AuSbY in P6_3/mmc was studied in r²SCAN, where its enthalpy of formation equals -0.99 eV atom⁻¹.
HgI6Rb in C2/m was studied in r2SCAN+rVV10, where its enthalpy of formation equals -0.48 eV atom⁻¹.
VAs2 in C2/m was studied in r2SCAN+rVV10, where its enthalpy of formation equals -0.47 eV atom⁻¹.
IrNbRu in P6_3/mmc was studied in LDA, where its enthalpy of formation equals -0.32 eV atom⁻¹.
OZr3 in R-3c was studied in r²SCAN, where its enthalpy of formation equals -1.52 eV atom⁻¹.
AlAs2In2N in I-4m2 was studied in r²SCAN, where its enthalpy of formation equals -0.23 eV atom⁻¹.
AgF6FeRb in Imma was studied in r2SCAN+U, where its enthalpy of formation equals -2.31 eV atom⁻¹.
MoTe4V2 in C2/m was studied in GGA-PBEsol (remark: doubtful), where its enthalpy of formation equals -0.18 eV atom⁻¹.
C2Li2O6Zn in R-3 was studied in r²SCAN, where its enthalpy of formation equals -1.80 eV atom⁻¹.
Within RPA@r2SCAN, O5Ta4 in I4/m is found to have an enthalpy of formation of -1.85 eV atom⁻¹.
Within r2SCAN+U, FeO4U in Pca2_1 is found to have an enthalpy of formation of -2.76 eV atom⁻¹. Measurements on FeO4U (Pbcn) find a formation enthalpy of -1600 kJ/mol (powder, oxide melt solution calorimetry).
Mg7Ag12Ga in R3m was studied in r²SCAN, where its enthalpy of formation equals -0.15 eV atom⁻¹.
Within r²SCAN, Ca3Pt4Ge4 in Immm is found to have an enthalpy of formation of -0.90 eV atom⁻¹.
Within r²SCAN, BaCaLa in P4/nmm is found to have an enthalpy of formation of 0.03 eV atom⁻¹.
Ba3O9U2V in P-3m1 was studied in r2SCAN+U, where its enthalpy of formation equals -3.31 eV atom⁻¹.
Within r²SCAN, CuMn4Pd3 in P4/mmm (remark: not the ground state) is found to have an enthalpy of formation of -0.37 eV atom⁻¹.
Within r²SCAN, La3YIn2 in Pmc21 is found to have an enthalpy of formation of -0.48 eV atom⁻¹.
Within GGA-PBEsol, O8Zr5 in R-3m is found to have an enthalpy of formation of -3.06 eV atom⁻¹.
AuPt3 in P4/mmm was studied in BEEF-vdW, where its enthalpy of formation equals 0.05 eV atom⁻¹.
YTiB4 in Pmma (2 + 2 superlattice) was studied in MS0 (remark: doubtful: it includes the strain energy of another functional's geometry), where its enthalpy of formation equals -0.69 eV atom⁻¹.
Within OFR2, Ag4Au4Cd in I4/mmm (remark: doubtful: it includes the strain energy of another functional's geometry) is found to have an enthalpy of formation of -0.09 eV atom⁻¹.
Within r²SCAN, Hf5N8Sc3 in R-3m is found to have an enthalpy of formation of -2.06 eV atom⁻¹.
Within r²SCAN, Al2IrW2 in I4/mmm is found to have an enthalpy of formation of -0.33 eV atom⁻¹.
Within r²SCAN, HfCoAl4 in Pmma is found to have an enthalpy of formation of -0.35 eV atom⁻¹.
Cl5Fr2OTa in I4mm was studied in r2SCAN+rVV10, where its enthalpy of formation equals -2.22 eV atom⁻¹.
Within HSE, As4Ga2Sr3 in C2/m (remark: doubtful: it includes the strain energy of another functional's geometry) is found to have an enthalpy of formation of -0.95 eV atom⁻¹.
Within r²SCAN, AgSb2Y in P4/nmm is found to have an enthalpy of formation of -0.70 eV atom⁻¹.
Ba2MnZrTe5 in Cmc21 was studied in r2SCAN+rVV10, where its enthalpy of formation equals -1.40 eV atom⁻¹.
Within r²SCAN, FeGeOSe in Pca2_1 is found to have an enthalpy of formation of -0.67 eV atom⁻¹.
Al2Mg2S5 in P-3m1 was studied in optB86b-vdW, where its enthalpy of formation equals -1.33 eV atom⁻¹.
Within r2SCAN+D3(BJ), Al2As2GaInSb2 in P1 (remark: doubtful: it includes the strain energy of another functional's geometry) is found to have an enthalpy of formation of -0.35 eV atom⁻¹.
Within r²SCAN, Sc8FeRuCo2 in P21212 (2 + 2 superlattice) is found to have an enthalpy of formation of -0.17 eV atom⁻¹.